First-principles data

We ran r2SCAN-L on Nb2Si (P-62m) and found that its cell volume per atom is 16.5 Å³/atom.
We ran r2SCAN+D3(BJ) on C₁₀H₈Cl₂F₂N₂Pt (No. 2) (at 1 GPa) and found that its cell volume per atom is 10.8 Å³/atom. Experiment gives C10H8Cl2F2N2Pt (P-1) at ambient pressure a volume of 11.95 Å³/atom (150 K, diffraction).
When PdCuIn₂ (No. 164) is calculated with LDA, the cell volume per atom is 18.7 Å³/atom.
When Tl₂CuCdCl₆ (No. 87) is calculated with r2SCAN+U+rVV10, the cell volume per atom is 24.9 Å³/atom.
When MgRhPdSn (F-43m) is calculated with r2SCAN, the cell volume per atom is 16.1 Å³/atom.
We ran r2SCAN+U on a disordered solid solution of (VₓIn₁₋ₓ)₂O₃ (x = 0.375) (No. 15) and found that its cell volume per atom is 11.8 Å³/atom.
We ran r2SCAN on Sc4AuGaC2 (P-6m2) and found that its cell volume per atom is 16.9 Å³/atom.
When Nb₅Ge₂Sb (No. 140) is calculated with r2SCAN, the cell volume per atom is 17.6 Å³/atom.
We ran PET-OMat-S (machine-learned potential) on TaCo₂Al (No. 225) (-0.5% biaxial strain in the (001) plane) and found that its cell volume per atom is 13.1 Å³/atom.
We ran HSE06 on SrPd₂As₂P₂ (No. 71) and found that its cell volume per atom is 21.1 Å³/atom.
We ran r2SCAN on CoAu₃Al₆ (No. 156) and found that its cell volume per atom is 16.3 Å³/atom.
We ran r2SCAN on NiCo4Te10 (C2/m) and found that its cell volume per atom is 22.6 Å³/atom.
When K₂Na₂PoTe (No. 129) is calculated with PET-MAD-S 1.6+D3(BJ) (machine-learned potential), the cell volume per atom is 34.4 Å³/atom.
We ran r2SCAN on Sn₃Se₃S (No. 11) and found that its cell volume per atom is 30.5 Å³/atom.
We ran r2SCAN on Mg₃ZnO₄ (No. 6) and found that its cell volume per atom is 11.8 Å³/atom.
We ran SevenNet-0 (machine-learned potential) on AgGeSeF (No. 129) and found that its cell volume per atom is 18.9 Å³/atom.
We ran r2SCAN on Zr20Si13 (P2/m) and found that its cell volume per atom is 19.1 Å³/atom.
When lithium oxide (Li₂O) (No. 147) is calculated with r2SCAN, the cell volume per atom is 7.7 Å³/atom. Experiment gives Li2O (Fm-3m) a volume of 8.19 Å³/atom (diffraction).
When YRhF₇ (No. 14) is calculated with r2SCAN, the cell volume per atom is 13.9 Å³/atom.
We ran r2SCAN+rVV10 on Fr₅Rb₃H₈ (No. 166) and found that its cell volume per atom is 30.4 Å³/atom.
We ran r2SCAN on CrGa4Ge (P2221) and found that its cell volume per atom is 18.7 Å³/atom.
When SrNi₅P₂ (No. 71) is calculated with r2SCAN, the cell volume per atom is 13.6 Å³/atom.
When CsVW2S6 (P-62m) is calculated with r2SCAN+rVV10, the cell volume per atom is 23.6 Å³/atom.
When TiNbAl (P63/mmc) is calculated with SCAN+rVV10, the cell volume per atom is 16.6 Å³/atom.